## α-magnesium bismuthide (P-3m1)
r2SCAN+rVV10 results
magnetic moment: 0.00 μB/atom

## face-centered tetragonal indium, +3% uniaxial strain along [100]
GGA-PBE results
D(E) averaged from about 0.2 eV below to about 0.2 eV above E_F: 0.468 states/eV per atom
average v_F: 14.13 10⁵ m/s
polarization-averaged intraband plasma energy: 10.06 eV
ρ × λ (directional average): 7.412 10⁻¹⁶ Ω m²
uniaxial normal stress (compression negative): 0.401 GPa
measured: unstrained In (I4/mmm): plasma energy 10.9 eV (unrestricted Drude plus two-Lorentz fit)